First-principles data

Cu-In-Ga compound Cu2InGa3 [P-4m2, no. 115] by DFT (r2SCAN) -> bulk modulus B 84 GPa
VSnO4 (vanadium tin oxide) [Cmmm, no. 65], 1 + 1 superlattice by MACE-MPA-0 (machine-learned potential) -> volume 11.4 Å^3/atom
NdP3O9·3H2O [P-6, no. 174] by DFT (r2SCAN) -> ratio of bulk to shear moduli (K/G) 2.09, longitudinal speed of sound 4.90 km/s, S-wave velocity V_S 2.65 km/s, Debye-averaged speed of sound 2.96 km/s, Debye temperature 400 K, minimal lattice thermal conductivity (k_min) 1.2 W/(m K)
Cu2Mg7O9 (copper magnesium oxide) [P-1, no. 2] by hybrid DFT (HSE06) -> calculated smallest direct gap 3.65 eV
Ti2NbNi2Zn2 [R-3m] by DFT (r2SCAN) -> formation enthalpy -0.21 eV/atom
Pt-Zn compound PtZn [I41/amd, no. 141] by DFT (r2SCAN) -> volume 14.4 Å^3/atom; vs observed: PtZn (P4/mmm): volume = 14.40 Å³/atom (diffraction)
Ca2Ag6P5 [I4/mmm] by DFT (r2SCAN) -> V_zz at the Ca nucleus -0.09 ×10²¹ V/m², EFG asymmetry (Ca) 0.00, Ca quadrupolar coupling magnitude 0.086 MHz, highest zero-field quadrupole resonance frequency of the Ca nuclei 0.019 MHz
Bi0.63Pb0.37O1.315 glass by r²SCAN+rVV10 (remark: a learned potential made the glass) -> harmonic lattice specific heat C_V at 500 K 0.237 J/g·K, harmonic lattice specific heat C_V at 600 K 0.241 J/g·K
aluminium [I-43m, no. 217], no spin by DFT (r2SCAN) -> bulk modulus B 86 GPa; vs observed: Al (Fm-3m): bulk modulus = 70 GPa
Zn3BeTe4 (zinc beryllium telluride) [I-42m, no. 121], Li atom occupying a Zn lattice site, site 2a at 0 0 0, in the growth that favours it most by r²SCAN+rVV10 with HSE06 band edges -> formation energy at the VBM for charge state 0 0.88 eV, formation energy at the VBM for charge state -1 0.95 eV
Sr0.5Si0.38Ta0.12O1.56 glass by a learned potential -> density ρ 4.280 g/cc, total atomic number density 65.236 atoms/nm³, mean cationic coordination number 5.706
lutetium orthotantalate [I41/a, no. 88] by PET-OMat-S (machine-learned potential) -> volume 12.0 Å^3/atom; vs observed: LuTaO4 (P2/c): volume = 11.92 Å³/atom (diffraction)